{"formula": "BiAgCa", "sg": "No. 186", "xc": "r²SCAN+rVV10", "stiffness matrix element C11 [GPa]": 97.9, "stiffness matrix element C12 [GPa]": 52.4, "stiffness matrix element C13 [GPa]": 25.6, "stiffness matrix element C33 [GPa]": 79.7, "stiffness matrix element C44 [GPa]": 31.8}
{"formula": "germanium disulfide", "sg": "No. 137", "case": "pressurized to 4 GPa", "expt.": "GeS2 (P42/nmc) at ambient pressure: a = 3.469, c = 10.975 Å (powder, Rietveld refinement); GeS2 (phase not stated) at ambient pressure: density 2.94 g/cm³ (287 K)", "xc": "HSE06+D3", "unit-cell parameter a [Å]": 3.421, "c-axis lattice parameter [Å]": 10.34, "volumetric mass density [g/cm³]": 3.753, "average nearest-neighbor distance [Å]": 2.209, "shortest S–neighbor distance in the first coordination shell [Å]": 2.209, "distance from S to its farthest first-shell neighbor [Å]": 2.209}
{"formula": "Ru6NbSc5", "sg": "No. 71", "xc": "r2SCAN meta-GGA", "Re ε_r at 633 nm wavelength": 7.6, "imaginary part of the dielectric function at 633 nm": 19}
{"formula": "orthorhombic MgC2O4·2H2O", "xc": "r²SCAN+rVV10", "remark": "has imaginary modes; without LO-TO splitting", "highest phonon wavenumber at q = 0 (without LO–TO splitting) [cm⁻¹]": 3508}
{"formula": "C8H6CuN3", "sg": "P21/c", "xc": "r²SCAN+rVV10", "n(Cu 3d) per atom summed over filled states": 9.7, "Cu 3d-band center vs. VBM (occupied states) [eV]": -1.26, "n(C 2p) per atom summed over filled states": 2.5, "C 2p-band center vs. VBM (occupied states) [eV]": -6.17, "n(N 2p) per atom summed over filled states": 3.6, "N 2p-band center vs. VBM (occupied states) [eV]": -5.71}
{"formula": "Pd2LiAs", "sg": "No. 225", "xc": "DFT (PBEsol)", "volumetric mass density [g/cm³]": 8.86, "E_compound − E_competing phases [meV/atom]": 24, "Fermi-level density of states [per eV per atom]": 0.53}
{"formula": "Ag4Au4Ga", "sg": "I4/mmm", "xc": "r2SCAN meta-GGA", "absorptive part ε_2 of the interband dielectric function averaged from 800 to 2500 nm": 42}
{"formula": "2L-NbS2", "xc": "r²SCAN+rVV10", "remark": "this method failed a lab check: work of separation", "ideal work of separation [J m-2]": 0.367}
{"formula": "Pd2Mg3Y2", "sg": "No. 12", "xc": "r2SCAN meta-GGA", "hyperbolic bandwidth [eV]": 0.00, "absorptive part ε_2 of the interband dielectric function averaged from 800 to 2500 nm": 45}
{"formula": "InTlLi2S4", "sg": "No. 82", "xc": "r2SCAN meta-GGA", "atomic volume [Å^3/atom]": 23.3}
{"formula": "MgTe/Hg0.4375Zn0.125Cd0.4375Te on CdTe(001)", "xc": "HSE06+SOC", "electron barrier from the first layer into the second layer [eV]": -1.497, "hole barrier from the first layer into the second layer [eV]": -0.903, "computed band gap of the first layer [eV]": 2.935, "computed band gap of the second layer [eV]": 0.535}
{"formula": "TiO2(100) (P42/mnm) on trigonal SiO2(10-11), coincidence cell 2", "xc": "r²SCAN+rVV10", "shortest interatomic distance across the interface [Å]": 1.65}
{"formula": "AgAlSe2", "sg": "R-3m", "case": "(01-15) surface, ending in half a plane of Ag over Se", "xc": "r2SCAN meta-GGA", "E_SS − E_V (filled surface states) [eV]": 0.12, "isotropic surface stress f (tensile positive) [N/m]": 0.9}
{"formula": "GeVO4", "sg": "No. 109", "case": "600 K", "xc": "r²SCAN+U", "cubic-to-harmonic force ratio in percent at classical thermal displacements": 17, "4ph percentage of the scattering rate of heat-carrying modes": 8, "percent of lattice heat conduction due to interband phonon tunneling": 12}
{"formula": "amorphous-SiO2/mostly crystalline HfO2 interface with an oxide layer of Po and In in a 75:25 ratio", "xc": "r2SCAN meta-GGA", "remark": "a learned potential made the glass", "added thickness [Å]": 2.974, "formation energy per cation from the crystalline oxide [eV]": 0.042}
{"formula": "Gd2In5", "sg": "Cmmm", "xc": "r2SCAN meta-GGA", "ΔE_f [eV per atom]": -0.54}
{"formula": "ScAgSn", "sg": "P63mc", "xc": "r2SCAN meta-GGA", "ħω_p [eV]": 1.83, "rms band velocity at the Fermi level [×10⁵ m/s]": 4.09, "ρ·λ [×10⁻¹⁶ Ω m²]": 66.4, "ω_p,min [eV]": 1.31, "plasma frequency along the direction where it is highest [eV]": 2.04, "ρλ product along the best axis [×10⁻¹⁶ Ω m²]": 54.9}
{"formula": "barium thioaluminate", "sg": "No. 97", "xc": "PBEsol+SOC", "Hill shear modulus [GPa]": 21.11, "Hill Young's modulus E_H [GPa]": 53.07, "single-crystal elastic constant C11 [GPa]": 58.92, "single-crystal elastic constant C12 [GPa]": 18.74, "single-crystal elastic constant C13 [GPa]": 18.97}
{"formula": "Ni6Sr2B", "sg": "No. 225", "xc": "r2SCAN meta-GGA", "Re ε_r at 633 nm wavelength": 7.4, "imaginary part of the dielectric function at 633 nm": 13}
{"formula": "Ba2SbO2Se2", "sg": "I4/mmm", "xc": "r2SCAN meta-GGA", "stiffness matrix element C11 [GPa]": 124, "stiffness matrix element C12 [GPa]": 68.1, "stiffness matrix element C13 [GPa]": 20.5, "stiffness matrix element C33 [GPa]": 75.0, "stiffness matrix element C44 [GPa]": 16.6, "stiffness matrix element C66 [GPa]": 70.9}
{"formula": "AlSc3O6", "sg": "No. 146", "xc": "HSE06 hybrid DFT", "onset energy of strong light absorption (abs. coeff. 10/μm) [eV]": 6.390, "reflectance at 589 nm [%]": 10.55, "refractive index n (λ = 589 nm)": 1.962, "imaginary part of the refractive index at 589 nm": 0.000, "refractive index n (λ = 193 nm)": 2.705, "imaginary part of the refractive index at 193 nm": 0.175}
{"formula": "IrFe2Zr3", "sg": "No. 123", "xc": "r2SCAN meta-GGA", "principal component of the electric field gradient at the iron site [×10²¹ V/m²]": 1.10, "Fe-site field-gradient asymmetry parameter": 0.00}
{"formula": "BaSiN2", "sg": "No. 64", "case": "V_Ba^0, Ba-rich growth conditions", "xc": "r2SCAN meta-GGA", "defect formation energy without geometry optimisation [eV]": 6.69, "net moment change [Bohr magnetons]": 0.0}
{"formula": "In3PAs2", "sg": "No. 44", "xc": "r2SCAN meta-GGA", "ΔE_f [eV per atom]": -0.38}